Experimentally, SiS2 (Ibam) has a formation enthalpy of -250.6 kJ/mol (298 K). silicon(IV) sulfide (SiS<sub>2</sub>) (#140) was studied in SCAN+rVV10, where its formation energy per atom equals -0.8 eV atom⁻¹.
A random alloy of ZnSiAsP (I-42d) was studied in DFT-r2SCAN, where its average zinc–arsenic nearest-neighbour (NN) separation equals 2.44 Å, its average zinc–phosphorus nearest-neighbour (NN) separation equals 2.37 Å, its average silicon–arsenic nearest-neighbour (NN) separation equals 2.35 Å and its average silicon–phosphorus nearest-neighbour (NN) separation equals 2.27 Å.
Ag<sub>3</sub>F<sub>12</sub>Na<sub>4</sub>Rb (#204) was studied in DFT-r2SCAN, where its calculated E<sub>CBM</sub> − E<sub>VBM</sub> in the gapped spin channel equals 2.31 eV.
Within r²SCAN+rVV10, a neutral Pt vacancy (site 1 of 4) in Pt4S5Te3 (Pm) (24-atom cell, from the pure elements) is found to have an E<sub>f</sub> of 3.0 eV.
Within r²SCAN+rVV10 with HSE06 band edges, a trigonal SnS<sub>2</sub>(0001)/InSe(0001) [P-6m2] junction, lattice match 2 is found to have a valence band lineup (SnS<sub>2</sub> measured from InSe) of -1.55 eV and a conduction band lineup (SnS<sub>2</sub> measured from InSe) of -0.368 eV.
An oxygen vacancy (V<sub>O</sub>) in ordered Sr<sub>0.25</sub>Ca<sub>0.75</sub>O (#221) (site 3d at 0.5 0 0) was studied in r²SCAN with HSE06 band edges (remark: further charges may be stable), where its (+2/+1) level relative to the valence band maximum equals 2.10 eV, its (+2/+1) level's depth below the conduction band minimum equals 2.92 eV, its (+1/0) level relative to the valence band maximum equals 3.85 eV and its (+1/0) level's depth below the conduction band minimum equals 1.18 eV.
Within DFT-r2SCAN, AuBiK<sub>2</sub> (#63) is found to have a formation energy per atom of -0.5 eV atom⁻¹.
PdS<sub>4</sub>Sn (#166) was studied in r²SCAN+rVV10, where its calculated density equals 4.66 g/cm^3, its decomposition energy (negative if stable) equals 61 meV atom⁻¹ and its cohesive energy E<sub>c</sub> equals 3.74 eV atom⁻¹.
Within r²SCAN+rVV10, cubic MgAl<sub>2</sub>O<sub>4</sub>(100) grown on fluorite ThO<sub>2</sub>(110), lattice match 2 is found to have a minimum distance across the interface d<sub>min</sub> of 1.77 Å.
Within r²SCAN+rVV10, Hf<sub>2</sub>S<sub>2</sub>Se<sub>4</sub>Ta (#156) is found to have a volume per atom of 23 Å3/atom.
Within rVV10, CaClI (#12) (at 1 GPa) is found to have a lowest optical phonon frequency at Γ (imaginary shown as negative) of 40.67 cm^-1.
Within DFT-r2SCAN, CuRh<sub>5</sub>S<sub>8</sub> (#216) is found to have a volume scaling exponent of the magnetic moment of 4.55 and a bulk modulus under hydrostatic loading of 121 GPa.
La2NbAg (Fm-3m) (no spin) was studied in DFT-r2SCAN, where its calculated density equals 7.60 g/cm^3, its cohesive energy E<sub>c</sub> equals 3.95 eV atom⁻¹ and its density of states at the Fermi energy equals 1.26 per eV per atom.
FeGeMg (#62) was studied in DFT-r2SCAN, where its volume per atom equals 16 Å3/atom.
Within DFT-r2SCAN, AlRh<sub>3</sub>Zn<sub>2</sub> (#65) is found to have an orbital-resolved DOS at E<sub>F</sub> for Rh 4d (eV⁻¹ per Rh atom) of 0.47, an orbital-resolved DOS at E<sub>F</sub> for Zn 3d (eV⁻¹ per Zn atom) of 0.018 and an orbital-resolved DOS at E<sub>F</sub> for Al 3p (eV⁻¹ per Al atom) of 0.17.
Within DFT-r2SCAN, Ag<sub>2</sub>Ba<sub>3</sub>Pt<sub>2</sub>Zn<sub>4</sub> (#164) is found to have a principal EFG component V<sub>zz</sub> at the Ag site of 5.27 ×10²¹ V/m² and a quadrupole asymmetry parameter for silver of 0.00.
When SiO2 (phase not stated) is measured, the band gap is 9.0 eV (indirect). Within DFT-r2SCAN, silicon dioxide (SiO<sub>2</sub>) (#14) is found to have a calculated energy gap of 6.3 eV.
Within DFT-r2SCAN, LaAu4Sb (F-43m) is found to have a v<sub>L</sub> (polycrystal) of 2.964 km/s, a transverse elastic wave velocity in the polycrystal of 0.768 km/s and a Debye temperature (elastic) of 93.46 K.
Within DFT-r2SCAN, Lu<sub>2</sub>Mo<sub>4</sub>O<sub>15</sub> (#14) is found to have a number of electrons in occupied 2p states per O atom of 4.7 and a centroid of the occupied O 2p PDOS (E<sub>VBM</sub> = 0) of -1.93 eV.
When ZrSiO4 (zircon, I41/amd) at ambient pressure is measured, the refractive index is 1.92 (visible light). reidite (zirconium orthosilicate) (at 8 GPa) was studied in HSE06+BSE, where its binding energy E<sub>b</sub> of the lowest-energy direct exciton equals 0.781 eV, its energy of the lowest optically active exciton equals 5.472 eV, its strong-absorption edge at α = 10 × 10⁴ cm⁻¹ equals 5.342 eV, its reflectance R at λ = 589 nm equals 12.67 % and its refractive index n (λ = 589 nm) equals 2.106.
TiReSe4 (Cmmm) was studied in DFT (LDA), where its D(E) averaged from about 0.2 eV below to about 0.2 eV above E<sub>F</sub> equals 0.888 states/eV per atom.
Within DFT-r2SCAN, IrRuY<sub>2</sub> (#225) is found to have a single-crystal elastic constant C11 of 222 GPa, a single-crystal elastic constant C12 of 86.1 GPa and a single-crystal elastic constant C44 of 53.8 GPa.
O<sub>11</sub>Sr<sub>4</sub>V<sub>4</sub> (#6) was studied in r²SCAN+U shifted to the HSE06 gap, where its long-wavelength refractive index equals 2.59, its electronic part of the relative permittivity (ε<sub>el</sub>) equals 6.70, its refractive index n (λ = 589 nm) equals 3.66, its birefringence in the long-wavelength limit equals 0.232, its Δn at 589 nm equals 2.630 and its direct absorption onset at α = 1 μm⁻¹ equals 1.67 eV.
Within PET-OMat-S+D3(BJ) (machine-learned potential), As<sub>2</sub>SSe<sub>2</sub> (#166) (-1.2% uniaxial strain along [11-20]) is found to have an energy difference ΔE with respect to the unstrained lattice of 0.824 meV atom⁻¹ and a uniaxial stress (+ tensile, − compressive) of -1.002 GPa.
Within r²SCAN+rVV10, C16H20N2O8 (P-1) is found to have a formation energy per atom of -0.4 eV atom⁻¹.
Within DFT-r2SCAN, MoNbSi (#189) is found to have an average interband ε₂ between 800 and 2500 nm of 30.
Experiment gives WP2 (Cmc21) a band gap of 0 eV (a metal, no gap). monoclinic tungsten diphosphide was studied in HSEsol, where its calculated energy gap equals 0.0 eV.
As<sub>4</sub>Ca<sub>3</sub>Co<sub>3</sub>O<sub>16</sub> (#14) was studied in r²SCAN+U, where its hole mass along the b-axis equals 25 mₑ.
ordered CuTe<sub>0.5</sub>S<sub>1.5</sub> (#9) was studied in DFT-r2SCAN, where its highest linear electro-optical (Pockels) coefficient equals 7.33 pm/V, its max. electro-optic FOM (n³r) equals 230 pm/V and its maximum n³r/ε with ε along the applied field equals 17.2 pm/V.
Within DFT-r2SCAN, Ca4Al3Si (Pmm2) is found to have an imaginary part of the interband dielectric function at 0.5 eV of 14, an imaginary part of the interband dielectric function at 0.75 eV of 13, an imaginary part of the interband dielectric function at 1 eV of 15, an imaginary part of the interband dielectric function at 1.25 eV of 21, an imaginary part of the interband dielectric function at 1.5 eV of 17 and an imaginary part of the interband dielectric function at 2 eV of 16.
Within r²SCAN+rVV10, SrF<sub>2</sub>(110) with a Ni(111) overlayer is found to have a film–substrate separation of 2.31 Å.
Within DFT-PBEsol, MgSn<sub>5</sub>Te<sub>6</sub> (#12) is found to have a volume per atom of 30 Å3/atom.